Simulation summary

rock-salt potassium fluoride was studied in GW (G0W0 from PBE), where its calculated direct gap Eg,dir equals 9.807 eV. In experiments on it, the band gap is 11.0 eV (rock-salt, approximate). Within PBE0@PBE, MgCdSe2 (R-3m, #166) is found to have a calculated direct gap Eg,dir of 2.301 eV. Within mBJ, Ga3Al2As3Sb2 (I-4m2, #119) is found to have a calculated direct gap Eg,dir of 0.975 eV. Cs2CuInBr6 (I4/mmm, #139) (+1.5% biaxial strain in (110), no Poisson relaxation) was studied in DFT (PBE), where its calculated direct gap Eg,dir equals 1.074 eV. Within DFT (PBE), a SnGe3(11-20) slab (R3m, #160) (H-terminated 4.2 Å slab) is found to have a calculated direct gap Eg,dir of 1.842 eV. AlAs (aluminium arsenide) ([001] axis strained by +2.4%, remaining dimensions unchanged) was studied in PBE0@PBE, where its calculated direct gap Eg,dir equals 2.944 eV. In experiments on unstrained AlAs (zincblende, F-43m), the smallest direct gap is 3.02 eV (300 K, earlier measurement quoted from literature). GaSb (gallium(III) antimonide) (-2.4% (001) biaxial strain) was studied in DFT (r2SCAN), where its calculated direct gap Eg,dir equals 0.488 eV. When unstrained GaSb (zinc blende, F-43m) is measured, the band gap is 0.81 eV (0 K, temperature-dependent photoluminescence). The (11-20) facet of LaLuO3 (lanthanum lutetium oxide) (P3m1, #156) (7.5 Å thick layer) was studied in HSE06@PBE, where its calculated direct gap Eg,dir equals 4.646 eV. Experiment gives bulk LaLuO3 (perovskite, Pnma) an optical gap of 5.6 eV.